Calculations on tetragonal Ge3Si2C in I-4m2 with PBEsol (remark: without LO-TO splitting) yield a highest-frequency Γ mode without LO–TO splitting of 537 1/cm.

Calculations on tetragonal RbCsTe in P4/nmm (ε_biax = -1.5% in the (001) plane) with PBEsol+D3(BJ)-ATM (remark: without LO-TO splitting) yield a highest-frequency Γ mode without LO–TO splitting of 95 1/cm.

With PET-OMAD-S (machine-learned potential), we obtain for rhombohedral ordered SnS0.4Se0.6 in R-3m (same cell size and shape as Pb5S2Se3) (remark: without LO-TO splitting) a highest-frequency Γ mode without LO–TO splitting of 190 1/cm.

With r²SCAN, we obtain for Ruddlesden-Popper Al2Sm2SrO7 (remark: without LO-TO splitting) a highest-frequency Γ mode without LO–TO splitting of 721 1/cm.

Calculations on Ru2As3P in Pm with r²SCAN (remark: without LO-TO splitting) yield a highest-frequency Γ mode without LO–TO splitting of 413 1/cm.

Calculations on cubic InTi3N in Pm-3m (+4.5% axial strain along [001] at fixed cross-section) with SG4 (remark: without LO-TO splitting) yield a highest-frequency Γ mode without LO–TO splitting of 579 1/cm.

With r²SCAN, we obtain for spinel zinc gallate in Fd-3m (uniaxial strain ∥ [110]: +3%) (remark: without LO-TO splitting) a highest-frequency Γ mode without LO–TO splitting of 698 1/cm. Experimentally, unstrained ZnGa2O4 (Fd-3m) has a highest zone-centre phonon of 714 cm⁻¹ (Raman).

Calculations on CaIn2SnO6 in R3 (+1.5% biaxial strain in the (10-10) plane) with PBEsol (remark: without LO-TO splitting) yield a highest-frequency Γ mode without LO–TO splitting of 581 1/cm.

Calculations on monoclinic CaV2P3O12 in C2 with r2SCAN+U (remark: without LO-TO splitting) yield a highest-frequency Γ mode without LO–TO splitting of 1181 1/cm.

With r²SCAN, we obtain for DyTiO3Cl in C2/m (remark: without LO-TO splitting) a highest-frequency Γ mode without LO–TO splitting of 767 1/cm.

With PET-OMat-S (machine-learned potential), we obtain for rhombohedral Pb2AlFe4V in R-3m (remark: without LO-TO splitting) a highest-frequency Γ mode without LO–TO splitting of 260 1/cm.

Calculations on tetragonal ordered Zr0.5Ti0.5CoCuIn in P-4m2 (+1.6% (110) biaxial strain, out-of-plane dimension fixed) with PET-MAD-S 1.6 (machine-learned potential) (remark: without LO-TO splitting) yield a highest-frequency Γ mode without LO–TO splitting of 219 1/cm.